DFT results

Crystal & Space group & Case & Method & Result & experiment \\
\hline
CuNaSe & #194 & gap: HSE06, wavelength: 808, thickness: 500 & r²SCAN with independent particles and HSE06's gap & polarization anisotropy of the absorption onset 2.69 eV; abs. coeff. (808 nm) 5.37 per μm; theoretical maximum solar cell efficiency for a film 500 nm thick 33.0 %; independent-particle electronic dielectric constant 6.70 & - \\
KSiBO$_{4}$ & #33 & gap: HSE06, wavelength: 589, thickness: 500 & r²SCAN with independent particles and HSE06's gap & polarization anisotropy of the absorption onset 0.25 eV; abs. coeff. (589 nm) 0.00 per μm; independent-particle electronic dielectric constant 2.46; ν$_{d}$ 90.0 & - \\
SnNa$_{2}$OTe & #71 & gap: own, wavelength: 589, thickness: 500 & r²SCAN with independent particles and r²SCAN's gap & polarization anisotropy of the absorption onset 0.37 eV; abs. coeff. (589 nm) 16.61 per μm; theoretical maximum solar cell efficiency for a film 500 nm thick 8.8 %; independent-particle electronic dielectric constant 11.12 & - \\
spinel Si$_{3}$N$_{4}$ & - & gap: HSE06, wavelength: 589, thickness: 500 & r²SCAN with independent particles and HSE06's gap & polarization anisotropy of the absorption onset 0.00 eV; abs. coeff. (589 nm) 0.00 per μm; independent-particle electronic dielectric constant 4.65; ν$_{d}$ 58.4 & Si3N4 (P63/m): electronic permittivity 4 \\
B$_{3}$AsSe$_{6}$ & #205 & gap: HSE06, wavelength: 589, thickness: 500 & r²SCAN with independent particles and HSE06's gap & polarization anisotropy of the absorption onset 0.00 eV; abs. coeff. (589 nm) 0.00 per μm; independent-particle electronic dielectric constant 4.83; ν$_{d}$ 10.6 & - \\
Mo$_{3}$Mg$_{2}$BaO$_{12}$ & #167 & gap: HSE06, wavelength: 325, thickness: 500 & r²SCAN+U with independent particles and HSE06's gap & polarization anisotropy of the absorption onset 0.11 eV; abs. coeff. (325 nm) 0.00 per μm; theoretical maximum solar cell efficiency for a film 500 nm thick 0.0 %; independent-particle electronic dielectric constant 3.27; ν$_{d}$ 31.6 & - \\
RbLaO2 & R-3m & - & an independent-particle absorption spectrum (r²SCAN, shifted to G0W0's gap) & polarization anisotropy of the absorption onset 0.19 eV; calculated absorption onset relative to the band gap 0.05 eV & - \\
BaSi$_{2}$Se$_{5}$ & #227 & - & r²SCAN+rVV10 with independent particles and HSE06's gap & polarization anisotropy of the absorption onset 0.00 eV; abs. coeff. (589 nm) 0.00 per μm & - \\
CuLiO & #139 & - & r²SCAN with independent particles and HSE06's gap & polarization anisotropy of the absorption onset 0.28 eV & - \\
NaTaO3 & R-3 & gap: HSE06, wavelength: 589, thickness: 500 & r²SCAN with independent particles and HSE06's gap & polarization anisotropy of the absorption onset 0.00 eV; abs. coeff. (589 nm) 0.00 per μm; independent-particle electronic dielectric constant 3.55; ν$_{d}$ 39.9 & - \\